Computed values

compound, symmetry, system, experiment, method, remark, result
CaB6, "Pm-3m, no. 221", -, "highest zone-centre phonon = 1279 cm⁻¹ (powder, Raman at ambient pressure)", DFT (r2SCAN), without LO-TO splitting, ω_max(Γ) 1282 1/cm
InRuCo2C, "P4/mmm, no. 123", -, -, DFT (r2SCAN), -, interband part of Im ε(ω) at a photon energy of 0.5 eV 20; interband part of Im ε(ω) at a photon energy of 0.75 eV 17; interband part of Im ε(ω) at a photon energy of 1 eV 23; interband part of Im ε(ω) at a photon energy of 1.25 eV 32; interband part of Im ε(ω) at a photon energy of 1.5 eV 35; interband part of Im ε(ω) at a photon energy of 2 eV 22
Al2Cd2S4Se, "P-3m1, no. 164", -, -, Hartree-Fock, -, calculated electronic band gap 7.24 eV
Y5Si3, P63/mcm, -, -, "MACE-MPA-0 (a learned potential that was trained on PBE), at its own relaxed structure and not DFT's", -, atomic volume 24.6 Å³ per atom
Ti3RbN4, "P21/m, no. 11", -, -, DFT (r2SCAN), -, elongation of the equilibrium crystal habit 1; particle flatness (Wulff model) 5.18; relative area of the most exposed facet family in the Wulff construction 72 %; Wulff-averaged surface energy 0.35 J m-2; E_f of a 5 nm nanoparticle -1.431 eV atom⁻¹; degree of sphericity of the equilibrium crystal habit 0.58
CuAl2-type NiTa2, "I4/mcm, no. 140", -, superconducting temperature = 0.9 K (C16), PBEsol + spin-orbit coupling, -, λ_e-ph 0.62; share of the total EPC constant due to the three lowest-frequency phonon branches 32 %; superconducting critical temperature T_c 2.8 K; T_c (anisotropic) 3.0 K; superconducting transition temperature from the McMillan formula 3.1 K; Tc (Allen-Dynes) 3.2 K
hexagonal BeO(11-20) grown on tetragonal BiOI(001), -, -, -, r²SCAN+rVV10, -, work of separation per unit area 0.235 J m-2; closest atomic contact across the interface 3.39 Å; interface dipole 0.0971 eV
ULa3O6Cl3, "P63/m, no. 176", -, -, r²SCAN + spin-orbit coupling, -, r2SCAN E_g w/ SOC 1.66 eV
CaWO4, C2/c, "Hf substituting for Ca, 1 in 4", -, DFT (r2SCAN), -, lattice parameter a 7.391 Å; lattice parameter b 10.95 Å; unit-cell edge length c 5.185 Å; ⟨d⟩ from the doped site to its 8 NNs 2.211 Å; relative change in volume per atom -7.593 %
Pd3LaB, "Pm-3m, no. 221", -, volume = 15.13 Å³/atom (diffraction), DFT (r2SCAN), -, atomic volume 16.9 Å³ per atom
Y2Pd3Ga9, C2/c, -, -, DFT (r2SCAN), -, average partial charge on yttrium by Bader partitioning 1.59 e; average partial charge on palladium by Bader partitioning -0.93 e; average partial charge on gallium by Bader partitioning -0.04 e
Zn2CuPd6, "Fmmm, no. 69", -, -, DFT (r2SCAN), -, reflectivity (450 nm) 53 %; reflectivity (550 nm) 59 %; reflectivity (633 nm) 63 %; reflectivity (650 nm) 64 %
Ge2SiSe4, "P21/c, no. 14", -, -, r²SCAN+rVV10, -, u_rms(Se) along a at 298 K 0.127 Å; rms displacement u_rms of Se along [010] at T = 298 K 0.132 Å; root-mean-square displacement of selenium along the c axis at 298 K 0.126 Å
SrYMg2Ni8, R3m, -, -, r²SCAN + spin-orbit coupling, -, magnetocrystalline anisotropy energy 0.0002 meV per magnetic atom; spin-only magnetisation 0.13 T
ordered Hf0.5Zr0.25Ti0.25Si, "Pm, no. 6", -, -, DFT (r2SCAN), -, mean density of states in a window of roughly ±0.4 eV centred on E_F 0.299 states/eV per atom
CrZnF5, "C2/c, no. 15", -, -, spin-polarised G0W0 from HSE06, -, onset of empty d states above E_C in HSE06-based G0W0 0.00 eV
HfMn2Se4, "C2/c, no. 15", -, -, r²SCAN+rVV10, -, magnetization M 0.00 μB/atom
NiCu2O3, "Pmmn, no. 59", -, -, hybrid DFT (HSE06), not the ground state, highest spin moment of any atom 1.742 μB
VLiO2, "P63/mmc, no. 194", (10-13) slab, -, DFT (r2SCAN), -, γ_surf 2.06 J m-2
C2H8AuClN4S2, "C2/c, no. 15", -, -, r²SCAN+rVV10 shifted to the HSE06 gap, -, principal refractive index at 589 nm (28° from a) 1.78; b-axis refractive index at 589 nm 2.06; refractive index at 589 nm at 38° to the c axis 2.10
CrVP, "P-62m, no. 189", -, -, DFT (PBEsol), -, enthalpy of formation -0.76 eV atom⁻¹
Hg2GeTe4, "Fmm2, no. 42", -, -, hybrid DFT (HSE06), -, atomic volume 35.2 Å³ per atom
VBiSrO5, "P-1, no. 2", -, -, DFT (r2SCAN), -, calculated maximum bandgap in the neighbourhood of the Fermi energy 3.170 eV; calculated E_gap (HOMO-LUMO) 3.170 eV
4H-SiC, -, P_{C}–As_{Si} complex, -, DFT (r2SCAN), As_Si–P_C(0) can rearrange into a lower defect, metastable charge-state transition level (+/0) referenced to the VBM 2.07 eV